Simulation summary

Compound & Symmetry & Case & experiment & Functional & Result \\
\hline
MgTi2Pt3 & P4/mmm & - & - & SOGGA & density of states within about 0.2 eV of the Fermi level 0.782 states/eV per atom \\
Rb3Ce3PaTe8 & R-3m & - & - & r2SCAN+rVV10 & magnetisation 0.074 T \\
CrHfTiO6 & P42nm & - & - & r2SCAN+U & nearest neighbours (Cr–O) 1.90 Å; nearest neighbours (Ti–O) 1.94 Å; nearest neighbours (Hf–O) 2.05 Å \\
Sc3Mn2IrGe3 & Amm2 & - & - & r²SCAN & bulk modulus 111 GPa \\
copper(II) selenide & P63mc & - & CuSe (P63/mmc): formation enthalpy -39.6 kJ/mol (at 298 K, by calorimetry) & r²SCAN & energy of formation -0.17 eV/atom \\
CaSc3Rh4 & R-3m & (0001) surface, terminated by a half layer of Ca, with Rh beneath & - & r²SCAN & work function 2.65 eV \\
Zr2AuCu & Cmmm & - & - & GGA-PBEsol & bulk modulus 133 GPa \\
tetradymite (Bi2Te2S) & - & - & - & BEEF-vdW & lowest optical phonon at the zone centre (negative if imaginary) 32.21 cm⁻¹ \\